Calculated properties

PBEsol gives Cs4 Cu1 Rb1 Sb2 (space group R-3m, No. 166) (uniaxial strain ∥ [1-100]: +2%) (remark: doubtful) a direction-averaged hole mass m_h (harmonic mean) of 0.783 mₑ. MACE-MPA-0+D3(BJ) (machine-learned potential) gives cubic potassium hexabromotellurate(IV) an atomic volume of 34 Å^3/atom. In the lab, it shows a volume of 34.47 Å³/atom (diffraction). r²SCAN predicts that a Ca2 P2 Se6(011) slab (space group P21/c, No. 14) (CaSe termination above Se) has an azimuthally averaged tensile surface stress of 0.1 N/m. r²SCAN gives Mg1 Ni8 (space group I4/mmm, No. 139) a V_zz at the Mg nucleus of -0.03 ×10²¹ V/m². r²SCAN+U gives H4 K2 Mn3 O12 P4 (space group R-3m, No. 166) a B/G of 2.45, a longitudinal speed of sound of 5.97 km/s, a transverse sound velocity of 3.07 km/s, an average sound velocity of 3.44 km/s, a Θ_D of 446 K and a lower limit of lattice thermal conductivity of 1.3 W/mK. r²SCAN predicts that Ga2 La1 Y1 (space group P4/mmm, No. 123) has an imaginary part of the dielectric constant due to interband transitions at 0.5 eV of 5.3, an imaginary part of the dielectric constant due to interband transitions at 0.75 eV of 21, an imaginary part of the dielectric constant due to interband transitions at 1 eV of 42, an imaginary part of the dielectric constant due to interband transitions at 1.25 eV of 47, an imaginary part of the dielectric constant due to interband transitions at 1.5 eV of 36 and an imaginary part of the dielectric constant due to interband transitions at 2 eV of 29. HSE06 + spin-orbit coupling gives hole carriers in trisilver arsenate (Ag3AsO4) (space group P-43n, No. 218) a maximum S²σ/τ at 300 K of 17 ×10¹⁰ W/(m K² s), a maximum S²σ/τ at 600 K of 31 ×10¹⁰ W/(m K² s) and a maximum S²σ/τ at 900 K of 35 ×10¹⁰ W/(m K² s). HSE06 predicts that the point defect Pm_Mo in 2H-molybdenum(IV) telluride (remark: further charges may be stable) has a 0–0 transition energy for electron capture starting from charge state 0 of 0.80 eV, a lattice reorganization energy λ (e⁻ capture, initial q = 0) of 0.07 eV, a photoluminescence peak energy for radiative recombination of a conduction-band electron with the defect in charge state 0 of 0.73 eV and a full width at half maximum of the emission band at 300 K for electron capture at charge 0 of 0.14 eV.